Simulation summary

| Formula | Space group | Case | Method | Result | observed |
|---|---|---|---|---|---|
| TaRuAl | P-62m | - | PBEsol | elastic tensor component C33 298.4 GPa; elastic tensor component C44 82.58 GPa; VRH Poisson's ratio 0.335; longitudinal wave speed c_L in a polycrystal 5.378 km s⁻¹; aggregate shear-wave velocity V_S 2.681 km s⁻¹; Debye temperature from elastic constants 360.8 K | - |
| t-ZrO2 | - | pressurized to 10 GPa | PBEsol | elastic tensor component C33 408.9 GPa; elastic tensor component C44 59.10 GPa; VRH Poisson's ratio 0.314; longitudinal wave speed c_L in a polycrystal 7.664 km s⁻¹; aggregate shear-wave velocity V_S 3.989 km s⁻¹; Debye temperature from elastic constants 605.2 K | ZrO2 (phase not stated) at ambient pressure: longitudinal speed of sound 7020 m/s, or 7.02 km/s (ceramic, sample density 5.70 g/cm3), transverse speed of sound 3660 m/s (ceramic, sample density 5.70 g/cm3); ZrO2 (tetragonal, P42/nmc) at ambient pressure: Poisson's ratio 0.32 (ceramic) |
| zinc-blende GaAs | F-43m | - | r²SCAN | elastic tensor component C33 117 GPa; elastic tensor component C44 60.4 GPa; elastic tensor component C66 60.4 GPa | C44 59.9 GPa (zincblende, single crystal, 77 K) |
| CaFeSi2O6 hedenbergite | - | - | MS2 | elastic tensor component C33 289 GPa; elastic tensor component C44 66.2 GPa; elastic tensor component C66 94.8 GPa | - |
| Ti3GeC2 MAX phase | - | - | revPBE | elastic tensor component C33 313 GPa; elastic tensor component C44 124 GPa; elastic tensor component C66 127 GPa | - |
| xenotime TbPO4 | - | - | r2SCAN+rVV10 | elastic tensor component C33 387 GPa; elastic tensor component C44 76.5 GPa; elastic tensor component C66 15.6 GPa | - |
| tetragonal Ti6AlSn | P4/mmm, no. 123 | - | PBEsol | elastic tensor component C33 174.2 GPa; elastic tensor component C44 87.71 GPa; VRH Poisson's ratio 0.281; longitudinal wave speed c_L in a polycrystal 6.165 km s⁻¹; aggregate shear-wave velocity V_S 3.403 km s⁻¹; Debye temperature from elastic constants 441.7 K | - |
| zinc-blende GaP | F-43m | - | rev-vdW-DF2 | elastic tensor component C33 126 GPa; elastic tensor component C44 64.7 GPa; elastic tensor component C66 64.7 GPa | C44 70.47 GPa (zincblende, single crystal, 300 K, n-type, 1-8e16 cm-3) |
| Cs4TeHI | I4mm | - | rev-vdW-DF2 | elastic tensor component C33 21.19 GPa; elastic tensor component C44 3.68 GPa; VRH Poisson's ratio 0.309; longitudinal wave speed c_L in a polycrystal 2.173 km s⁻¹; aggregate shear-wave velocity V_S 1.142 km s⁻¹; Debye temperature from elastic constants 105.3 K | - |
| tetragonal ScAuAg | P4/mmm, no. 123 | - | r²SCAN | elastic tensor component C33 207.3 GPa; elastic tensor component C44 53.73 GPa; VRH Poisson's ratio 0.332 | - |
| hexagonal close-packed Os | - | - | PBE | elastic tensor component C33 823 GPa; elastic tensor component C44 256 GPa; elastic tensor component C66 256 GPa | C33 819.9 GPa (single crystal, 300 K), C44 259.2 GPa (single crystal, 300 K), C66 268 GPa (single crystal) |
| hexagonal Nb4Ga3 | P6/mmm, no. 191 | - | PBEsol | elastic tensor component C33 345.6 GPa; elastic tensor component C44 83.88 GPa; VRH Poisson's ratio 0.304; longitudinal wave speed c_L in a polycrystal 5.712 km s⁻¹; aggregate shear-wave velocity V_S 3.030 km s⁻¹; Debye temperature from elastic constants 399.5 K | - |
| gray antimony (Sb) | - | - | r2SCAN+D3 | elastic tensor component C33 42.2 GPa; elastic tensor component C44 38.9 GPa; elastic tensor component C66 39.7 GPa | C33 42.7 GPa (trigonal, single crystal, 298 K, adiabatic), C44 39.5 GPa (single crystal, 298 K), C66 34.2 GPa (single crystal, 298 K) |
| Ta4AlC3 MAX phase | - | - | PBE | elastic tensor component C33 415 GPa; elastic tensor component C44 140 GPa; elastic tensor component C66 162 GPa | - |